When LiScPb2O6 (R3) is calculated with MACE-MPA-0 (machine-learned potential), the shear modulus (VRH average) is 51.55 GPa, the polycrystalline Young's modulus (Hill) is 129.6 GPa, the elastic tensor component C11 is 164.7 GPa, the elastic tensor component C12 is 62.62 GPa, the elastic tensor component C13 is 47.95 GPa and the elastic tensor component C33 is 156.1 GPa.
When Hf6InBi (Pm-3) is calculated with DFT (PBEsol), the incompressibility is 114 GPa.
We ran r2SCAN+rVV10 on Y2C3(100) covered by VB(010) and found that its work of separation W_sep is 3.12 J/m2, its minimum interfacial distance is 1.72 Å and its work function of VB minus that of Y2C3 is 0.57 eV.
When MoCrIr6 (P-6m2) is calculated with r2SCAN meta-GGA, the size of the Cr NMR quadrupolar coupling C_Q is 1.33 MHz and the Cr NQR frequency ν_NQR (highest line) is 0.666 MHz.
When Na2HfTeO6 (R-3) is calculated with HSE06 hybrid DFT, the theoretical band gap is 4.96 eV.
When C on P's site in Hg2Ge2AsP3 (C2) (site 2b at 0 0.27 0.5) is calculated with r2SCAN with HSE06 band edges, the charge-state transition level (0/-1) referenced to the VBM is 0.01 eV and the charge-state transition level (0/-1) under the CBM is 0.48 eV.
When ScNb2Si (P4/mmm) is calculated with optB86b-vdW, the volume per atom is 17.2 Å³/atom.
When monoclinic AgSbS2 (C2/c) is calculated with a search for surface states (r2SCAN+rVV10) (remark: may differ on a face or cut of like energy), the surface band gap (semilocal DFT) is 1.48 eV.
We ran r2SCAN meta-GGA on the neutral tungsten vacancy in WRu2 (Cmcm) (W-rich) and found that its formation energy is 2.65 eV.
We ran r2SCAN meta-GGA on Ca5YMg6 (Immm) and found that its incompressibility is 29 GPa.
When Mg2MnTi2S6 (C2/m) is calculated with r2SCAN meta-GGA, the shortest Ti–S distance is 2.46 Å, the shortest Mn–S distance is 2.53 Å and the shortest Mg–S distance is 2.55 Å.
We ran r2SCAN+rVV10 on AsTeF (P-1) and found that its magnetization M is 0.00 μB/atom.
When Mg2Hg2S3Se (P3m1) (on the lattice of Mg2Cd2S3Se) is calculated with r2SCAN meta-GGA (remark: without LO-TO splitting), the top zone-centre optical mode is 364 cm^-1.
When electrons in the conduction band of CaZnAsF (P4/nmm) is calculated with r2SCAN+SOC, the (PF/τ)_max (300 K, abs(S) ≥ 100 μV/K) is 3.6 ×10¹⁰ W/(m K² s), the (PF/τ)_max (600 K, abs(S) ≥ 100 μV/K) is 14 ×10¹⁰ W/(m K² s) and the (PF/τ)_max (900 K, abs(S) ≥ 100 μV/K) is 49 ×10¹⁰ W/(m K² s).
We ran r2SCAN meta-GGA on MgAu3 (I4/mmm) and found that its intensity reflection coefficient at 450 nm is 56 %, its intensity reflection coefficient at 550 nm is 67 %, its intensity reflection coefficient at 633 nm is 78 % and its intensity reflection coefficient at 650 nm is 79 %.
When BaThAlP3 (Pnma) is calculated with r2SCAN meta-GGA, the ΔE_f is -1.30 eV atom⁻¹.
When Cl on O's site in AlTaO4 (Pbcn) (site 8d at 0.23 0.19 0.08) is calculated with r2SCAN with HSE06 band edges (remark: further charges may be stable), the ZPL energy for hole capture by the 0 charge state is 4.42 eV, the Franck-Condon shift d_FC for capture of a hole by a center of charge 0 is 0.82 eV, the average phonon energy ⟨ħω⟩ for hole trapping at a defect of charge 0 is 88 meV, the lower limit of the Huang-Rhys parameter for hole capture at q = 0 is 9.2, the classical barrier for nonradiative hole capture in charge state 0 is 3.97 eV and the E_em (radiative h⁺ capture, initial charge 0) is 3.60 eV.
We ran PBEsol+DMFT on CoW (Pm-3m) (remark: not the ground state) and found that its largest screened d-shell local moment in the paramagnetic phase is 0.702 μ_B, its max. instantaneous d moment is 1.558 μ_B and its m*/m_band is 1.718.
We ran r2SCAN meta-GGA on Ca2ZnSi3 (Fmmm) and found that its maximum ρλ over the transport axes is 43.6 ×10⁻¹⁶ Ω m².
We ran r2SCAN+rVV10 on chalcostibite-type CuSbSe2 and found that its shear modulus is 24.7 GPa, its modulus of elasticity is 63.5 GPa, its negative ratio of transverse to axial strain is 0.28, its volumetric mass density is 6.06 g/cm³, its B is 48.9 GPa and its universal anisotropic index is 0.20. In the lab, it shows a Young's modulus of 53 GPa.
When the Ru2Si–SiGe(110) interface is calculated with r2SCAN with HSE06 band edges, the Schottky barrier Φ_n is 0.855 eV and the Schottky barrier Φ_p is 0.179 eV.
We ran Boltzmann equation in r2SCAN, with Ga's mass set to 27 on chalcopyrite CuGaTe2 (temperature: 300, mass of: Ga, mass: 27.0) and found that its off-diagonal share of the phonon thermal conductivity at 300 K from r2SCAN Boltzmann transport with one atomic species assigned a different mass is 1.22 %, its four-phonon scattering fraction for heat-carrying modes at 300 K from the Boltzmann transport equation with r2SCAN and an altered atomic mass for one element is 15.5 %, its Λ_50 at 300 K (phonon BTE, r2SCAN, mass of one element changed) is 145.2 nm, its κ_L along a at 300 K (BTE, r2SCAN, one element's mass modified) is 11.06 W/m-K, its κ_L along b at 300 K (r2SCAN, phonon BTE, modified mass for one element) is 11.06 W/m-K and its r²SCAN Boltzmann transport lattice thermal conductivity κ_lat along c at 300 K with an artificial mass for one element is 10.40 W/m-K.
We ran r2SCAN meta-GGA on NaEuP2O7 (P2_1/c) and found that its stiffness coefficient c44 is 34.7 GPa, its stiffness coefficient c55 is 40.3 GPa, its stiffness coefficient c66 is 34.0 GPa, its stiffness coefficient c15 is -9.8 GPa, its stiffness coefficient c25 is 3.7 GPa and its stiffness coefficient c35 is 1.3 GPa.
We ran r2SCAN meta-GGA on Y3Mg2Ir3Zn (Amm2) and found that its volume per atom is 19.9 Å³/atom.